| Formula | Symmetry | Case | Functional | Average volume per atom [Å3/atom] | measured |
|---|---|---|---|---|---|
| K2NaUTe4 | P2/m | - | r2SCAN+rVV10 | 35.7 | - |
| MnRuPtAl | F-43m | - | DFT (PBEsol) | 13.5 | - |
| Si₃NbHf₂N₆ | P3m1, No. 156 | - | MACE-MPA-0 (machine-learned potential) | 9.8 | - |
| PtRu₂Zr₃ | P4/mmm, No. 123 | - | r2SCAN-L | 18.0 | - |
| NaLiSrSiO4 | I-4 | -3% biaxial strain in the (001) plane | vdW-DF2 | 12.5 | - |
| Zn₅Sr₂Ge | Cmcm, No. 63 | - | r2SCAN meta-GGA | 21.2 | - |
| Zn₂Pd₂Ca | I4/mmm, No. 139 | - | r2SCAN meta-GGA | 18.5 | - |
| Pd₃Se₂ | R32, No. 155 | - | r2SCAN+rVV10 | 18.6 | - |
| NiBaPF | P4/nmm, No. 129 | biaxial ε∥ = +1.6%, (001) plane | PET-MAD-S 1.6 (machine-learned potential) | 19.1 | - |
| Ta3PdIr2 | P4/mmm | - | DFT (PBEsol) | 15.7 | - |
| CuV₇ | Im-3m, No. 229 | - | r2SCAN-L | 13.1 | - |
| CuYSi | P4/nmm, No. 129 | - | r2SCAN+rVV10 | 18.2 | CuYSi (P63/mmc): volume = 18.49 Å³/atom (diffraction) |
| T2-phase Ta₅GeB₂ | - | - | r2SCAN meta-GGA | 14.2 | - |
| W₂HfTa₃ | P4/mmm, No. 123 | - | optB88-vdW | 18.0 | - |
| Fr2HgH4 | Pnma | - | r2SCAN meta-GGA | 24.9 | - |
| InZnCsI₄ | P2₁/m, No. 11 | - | r2SCAN+rVV10 | 41.0 | - |